Al₃Au₄MgSr₂ (space group P4̄m2, No. 115) by PBEsol + SOC → ħΩ_p 4.3 eV, root-mean-square Fermi velocity 0.53 ×10⁶ m/s, spin-summed density of states at the Fermi energy 0.54 per eV per atom, λe-ph 0.60, electron-phonon coupling parameter for transport 0.65, phonon energy at which the cumulative transport electron-phonon coupling reaches half its total 6.4 meV
Zr4Zn2O (space group C2/m) by r2SCAN → ħΩ_p 3.6 eV, root-mean-square Fermi velocity 0.32 ×10⁶ m/s, ω_log 14 meV, Allen–Dynes root-mean-square phonon frequency ω2 18 meV, electron-phonon coupling constant λ times mean square phonon energy 280 meV², energy below which phonons contribute 50% of the EPC constant λ 15 meV
As₂CaPd₂ (space group I4/mmm, No. 139) by r2SCAN → ħΩ_p 5.0 eV, root-mean-square Fermi velocity 0.71 ×10⁶ m/s, spin-summed density of states at the Fermi energy 0.35 per eV per atom, λe-ph 0.57, electron-phonon coupling parameter for transport 0.58, phonon energy at which the cumulative transport electron-phonon coupling reaches half its total 7.6 meV [lab value: electron–phonon coupling constant 0.474 (by McMillan's formula, inverted McMillan formula from Tc and the Debye temperature)]
C₂CoFeLa (space group I4̄m2, No. 119) by r2SCAN → plasma frequency along the a axis 3.7 eV, c-axis plasma frequency 4.0 eV
NiSi₂Sm (space group Cmcm, No. 63) by r2SCAN → plasma frequency along the a axis 5.0 eV, plasma frequency along the b axis 3.8 eV, c-axis plasma frequency 5.3 eV
La₆O₂Sn₃ (space group I4/mmm, No. 139) by PBEsol + SOC → ħΩ_p 2.1 eV, root-mean-square Fermi velocity 0.31 ×10⁶ m/s, ω_log 12 meV, Allen–Dynes root-mean-square phonon frequency ω2 17 meV, electron-phonon coupling constant λ times mean square phonon energy 85 meV², energy below which phonons contribute 50% of the EPC constant λ 12 meV
Hf2Al (space group I4/mcm) by r2SCAN → plasma frequency along the a axis 3.1 eV, c-axis plasma frequency 4.7 eV
BiMgPd₆ (space group P4/mmm, No. 123) by PBEsol + SOC → plasma frequency along the a axis 3.6 eV, c-axis plasma frequency 3.4 eV